DFT results

## AlO3Sc perovskite
r²SCAN results
aggregate shear modulus: 132 GPa
isotropic modulus of elasticity E: 331 GPa
ν_iso: 0.259
second-order elastic constant C11: 460 GPa
second-order elastic constant C12: 159 GPa
second-order elastic constant C13: 140 GPa
measured: shear modulus = 140 GPa (perovskite, isotropic aggregate value)

## Al7Ga6Y4 (Im-3m)
r²SCAN results
ħω_ph at 50% of cumulative ρ(77 K): 13 meV

## ordered BaMg2In1.5Ga0.5 (C222), Sn-on-In substitution (SnIn) (5-fold site), 1 in 9
HSE06 results
substitution energy E_sub: -0.8 eV

## C2La7Sn3 (Cmmm)
r²SCAN results
reflectivity at 450 nm: 46 %
reflectivity at 550 nm: 47 %
reflectivity at 633 nm: 49 %
reflectivity at 650 nm: 49 %

## GaNi5Pt2Si2 (P4/mbm)
r²SCAN results
electronic density of states N(EF) with SO coupling: 0.42 per eV per atom

## CaO4Te (Pbcn), neutral missing O atom (VO), O-rich
r²SCAN results
energy of formation: 2.2 eV

## S7Se3Sn4Ti (P3m1)
MACE-MPA-0+D3(BJ) (machine-learned potential) results
second-order elastic constant C44: 10.90 GPa
polycrystalline Poisson's ratio ν (Hill average): 0.248

## LaCuZnP2 (P3m1)
r²SCAN results
remark: without LO-TO splitting
ω_max(Γ): 330 cm^-1

## GeInTe3 (P-31m)
r2SCAN+rVV10 results
shear modulus G: 15.4 GPa
tensile modulus: 38.8 GPa
Poisson's ratio: 0.26
density ρ: 5.94 g cm⁻³
bulk modulus −V(∂P/∂V): 22.8 GPa
elastic anisotropy (universal index): 2.3

## GaN channel with an amorphous Mg0.6Zn0.4O0.86N0.1 dielectric
r²SCAN results
remark: a learned potential made the glass
insulator density: 3.851 g cm⁻³
optical dielectric constant of the insulator: 3.584

## Ga0.3125In0.6875P/Ga0.25Al0.75As heterojunction, pseudomorphic on Ga0.3125In0.6875P(001)
HSE06+SOC results
barrier height for electrons going from the first layer to the second layer: 0.316 eV
barrier height for holes going from the first layer to the second layer: -0.104 eV
computed Eg(first layer): 1.632 eV
computed Eg(second layer): 1.844 eV

## CaCoCrSe6W (P3m1)
r²SCAN results
E_f: -0.7 eV atom⁻¹

## NaRuF6 (R-3)
HISS results
remark: doubtful: it relaxed to a cell whose proportions differ from the given one's by over 8%
volume: 17 Å³/atom

## PoRb (Pbam)
r2SCAN+rVV10 results
c-axis hole mass mh,c: 0.30 mₑ
hole effective mass along the b axis: 0.79 mₑ
hole effective mass along the a axis: 1.1 mₑ

## Fe8Ga3SiV4 (100) surface (Pm-3m)
r²SCAN results
surface energy: 2.4 J m-2

## YAl4 (Imma)
r²SCAN results
remark: metallic, and in good metals electrons carry most of the heat
bulk-to-shear modulus ratio: 1.41
longitudinal elastic wave velocity (vl): 6.76 km/s
transverse acoustic velocity: 4.08 km/s
average speed of sound: 4.51 km/s
Debye temperature: 505 K
κ_min: 1.2 W m⁻¹ K⁻¹

## CdSnYb (P-62m)
r2SCAN+SOC results
remark: The undoped crystal's own electrons and holes change the coefficient by 10 μV/K or more up to 10²¹ per cm³ at 300 K, up to 10²¹ at 600 K and up to 10²¹ at 900 K, and the second set's often at heavier doping and lower temperature too. Those values, of which some even have their sign reversed, hang on the overlap, and on giving electrons and holes the same relaxation time. r2SCAN can close a real gap
undoped electrical conductivity over relaxation time along the a axis at 300 K: 16 ×10¹⁸ per Ω m s
undoped electrical conductivity over relaxation time along the a axis at 600 K: 53 ×10¹⁸ per Ω m s
undoped electrical conductivity over relaxation time along the a axis at 900 K: 85 ×10¹⁸ per Ω m s
intrinsic electrical conductivity in the c direction divided by the relaxation time at 300 K: 26 ×10¹⁸ per Ω m s
intrinsic electrical conductivity in the c direction divided by the relaxation time at 600 K: 74 ×10¹⁸ per Ω m s
intrinsic electrical conductivity in the c direction divided by the relaxation time at 900 K: 120 ×10¹⁸ per Ω m s

## Ba3Bi4Pt4 (Immm)
r2SCAN+rVV10 results
bulk modulus: 69 GPa

## ThIr5 (11-21) covered by Sn (100)
r2SCAN+rVV10 results
ideal work of separation (W_sep): 3.07 J m-2
closest atomic contact across the interface: 2.58 Å
work function of the film minus that of the substrate: -0.44 eV

## HfS4Se6Sn4 (P3m1)
rVV10 results
remark: without LO-TO splitting
ω_max(Γ): 302 cm^-1

## Ba2NbO6Rh (Fm-3m), at 600 K
r²SCAN results
percentage ratio of third-order to harmonic forces under classical thermal sampling: 20
four-phonon percentage of the total scattering rate of heat-carrying phonons: 8
wave-like tunneling share of κL in percent: 10

## A15 GaMo3 (Pm-3n)
PBEsol results
volume: 15 Å³/atom
measured: volume = 15.05 Å³/atom (35 K, diffraction)

## PtSTe/W0.75Mo0.25Se2 heterobilayer
r2SCAN+rVV10 with HSE06 band edges results
remark: this method failed a lab check: barrier for holes
barrier height for holes going from the bottom layer to the top layer: -0.318 eV

## AlPS4 (P-42c), electrons in the conduction band
HSE06+SOC results
thermopower at 300 K for a doping level of 1e+18 cm⁻³: -530 μV K⁻¹
thermopower at 300 K for a doping level of 1e+19 cm⁻³: -333 μV K⁻¹
thermopower at 300 K for a doping level of 1e+20 cm⁻³: -151 μV K⁻¹
thermopower at 300 K for a doping level of 1e+21 cm⁻³: -44 μV K⁻¹

## Ge0.25Sb0.25Te0.26Se0.24 glass
r2SCAN with HSE06's shift results
remark: a learned potential made the glass
index of refraction (n) for 1550 nm light: 4.489

## Bi4Pd4Zr3 (P-43m)
r²SCAN results
shear modulus G: 38 GPa
tensile modulus: 100 GPa

## HfN2OZr (I4mm), at 9 GPa
HSE06+BSE results
EB of the lowest-lying direct exciton: 0.336 eV
lowest bright exciton energy: 2.940 eV
RI at 589 nm (incl. excitons): 2.490

## N6Nb4VZr (R3)
r2SCAN-L results
near-Fermi-level density of states (DOS, window half-width ≈ 0.4 eV): 0.331 states/eV per atom

## Al2CTi2 (P-3m1)
r2SCAN+D4 results
net spin moment: 0.0 Bohr magnetons per atom

## Ba3Ga2SnGe (Imm2)
r²SCAN results
Ba 5d partial density of states at the Fermi level per eV per Ba atom: 0.45
Ga 4s partial density of states at the Fermi level per eV per Ga atom: 0.035
Ga 4p partial density of states at the Fermi level per eV per Ga atom: 0.21
Sn 5s partial density of states at the Fermi level per eV per Sn atom: 0.005
Sn 5p partial density of states at the Fermi level per eV per Sn atom: 0.14
Ge 4s partial density of states at the Fermi level per eV per Ge atom: 0.007

## C14H15AlBCl4NO2 (P-1)
r2SCAN+rVV10 results
energy above hull (E_hull): 172 meV per atom
cohesive energy per atom: 4.88 eV atom⁻¹
density ρ: 1.57 g cm⁻³

## C3Ti2V2 (R-3m)
r²SCAN results
density ρ: 5.30 g cm⁻³
energy above the convex hull of competing phases: 16 meV per atom
cohesive energy per atom: 6.73 eV atom⁻¹
D(EF): 0.27 per eV per atom